First-principles data

| Compound | Space group | System | Method | Remark | Result | expt. |
|---|---|---|---|---|---|---|
| C6H16N2O6P2Pb | C2/c, No. 15 | - | r2SCAN+rVV10 | - | computed minimum direct energy gap 4.37 eV; computed band-gap energy (incl. SOC) 3.78 eV | - |
| EuWF6 | C2/m, No. 12 | - | HSE06 | - | computed minimum direct energy gap 0.40 eV | - |
| copper oxyselenite (Cu2O(SeO3)) | P213, No. 198 | - | r2SCAN+U | - | computed minimum direct energy gap 2.11 eV | band gap 2.5 eV (cubic chiral, single crystal, 15 K, spectroscopic ellipsometry) |
| BiInTe | Pnma | - | HSE06 | - | computed minimum direct energy gap 1.07 eV; computed band-gap energy (incl. SOC) 0.52 eV; volumetric mass density 6.94 g/cm3; formation energy with respect to competing phases -3 meV per atom | - |
| KSb(NO3)F3 | Pbca, No. 61 | - | HSE06 | - | computed minimum direct energy gap 4.79 eV; computed band-gap energy (incl. SOC) 4.75 eV; computed spin-orbit-corrected direct band-gap energy 4.79 eV | - |
| Ag2MnSnCl6 | R-3 | - | HSE06 | - | computed minimum direct energy gap 3.89 eV; computed band-gap energy (incl. SOC) 3.78 eV | - |
| U2ZrS5 | Pnma, No. 62 | - | HSE06 | - | computed minimum direct energy gap 0.10 eV | - |
| RaMgPH | P3m1, No. 156 | - | HSE06 | - | computed minimum direct energy gap 3.01 eV; computed band-gap energy (incl. SOC) 2.65 eV; computed spin-orbit-corrected direct band-gap energy 2.92 eV | - |
| Ag2RuO4 | Pnma, No. 62 | - | HSE06 | - | computed minimum direct energy gap 1.77 eV | - |
| K3VO(CO3)(O2)2 | Cm, No. 8 | - | HSE06 | - | computed minimum direct energy gap 4.25 eV; computed band-gap energy (incl. SOC) 4.18 eV | - |
| CuAlTeS | Cc | - | HSE06 | - | computed minimum direct energy gap 2.51 eV; volumetric mass density 4.56 g/cm3; formation energy with respect to competing phases 43 meV per atom | - |
| KBe2F5 | C2, No. 5 | - | HSE06 | - | computed minimum direct energy gap 9.74 eV; computed band-gap energy (incl. SOC) 9.73 eV | - |
| bismuth tellurochloride (BiTeCl) | P63mc, No. 186 | - | HSE06 | - | computed minimum direct energy gap 1.84 eV | band gap 0.7 eV (polar hexagonal layered, optical spectroscopy) |
| V3ICl7 | P3m1 | - | HSE06 | - | computed minimum direct energy gap 0.88 eV | - |
| Ba2Cu2O5 | Pna21 | - | r2SCAN+U | - | computed minimum direct energy gap 1.40 eV | - |
| Tl3LaY2Te6 | C2/m, No. 12 | - | HSE06 | - | computed minimum direct energy gap 1.82 eV; computed band-gap energy (incl. SOC) 1.00 eV; computed spin-orbit-corrected direct band-gap energy 1.59 eV | - |
| C13H14Cl2N2O2RuS | P-1, No. 2 | - | HSE06 | - | computed minimum direct energy gap 3.33 eV; computed band-gap energy (incl. SOC) 3.30 eV | - |
| Sr3GeS4 | Pmmm, No. 47 | - | HSE06 | - | computed minimum direct energy gap 2.35 eV; computed band-gap energy (incl. SOC) 2.24 eV | - |
| LuWB4 | Pbam | - | HSE06 | - | computed minimum direct energy gap 0.58 eV; volumetric mass density 10.86 g/cm3; formation energy with respect to competing phases -52 meV per atom | - |
| K2HgSiS4 | C2, No. 5 | - | HSE06 | - | computed minimum direct energy gap 3.68 eV; computed band-gap energy (incl. SOC) 3.22 eV; computed spin-orbit-corrected direct band-gap energy 3.67 eV | - |
| omeiite (OsAs2) | Pnnm | on the r2SCAN structure | HISS | - | computed minimum direct energy gap 1.91 eV | - |
| Pm2GeCl2 | R-3m, No. 166 | - | HSE06 | 4f levels left out | computed minimum direct energy gap 0.83 eV | - |
| cesium dibromoiodide (CsIBr2) | R-3m, No. 166 | - | r2SCAN+rVV10 | - | computed minimum direct energy gap 2.69 eV; computed band-gap energy (incl. SOC) 2.13 eV | - |
| Cs2Sc2HfS6 | C2/m, No. 12 | - | HSE06 | - | computed minimum direct energy gap 3.17 eV; computed band-gap energy (incl. SOC) 2.53 eV; computed spin-orbit-corrected direct band-gap energy 3.16 eV | - |
| Ag5InF8 | C2/m | - | HSE06 | - | computed minimum direct energy gap 2.33 eV; computed band-gap energy (incl. SOC) 2.25 eV | - |
| BaAl2Te4 | P4/nbm, No. 125 | - | HSE06 | - | computed minimum direct energy gap 2.26 eV | - |
| Sr3GaAs3 | Cmce | - | r2SCAN+rVV10 | - | computed minimum direct energy gap 0.81 eV | - |
| Ba2CaReO6 | P-1, No. 2 | - | HSE06 | - | computed minimum direct energy gap 1.33 eV | - |
| europium hydroxide (Eu(OH)3) | P63/m, No. 176 | - | HSE06 | - | computed minimum direct energy gap 3.37 eV | - |
| CaAl2O4 | P21/m | - | HSE06 | - | computed minimum direct energy gap 6.97 eV | - |
| Sr2HoOsO6 | C2/m, No. 12 | - | HSE06 | 4f levels left out | computed minimum direct energy gap 2.38 eV | - |
| zirconium tetrafluoride (ZrF4) | Cmme, No. 67 | - | HSE06 | - | computed minimum direct energy gap 6.62 eV | - |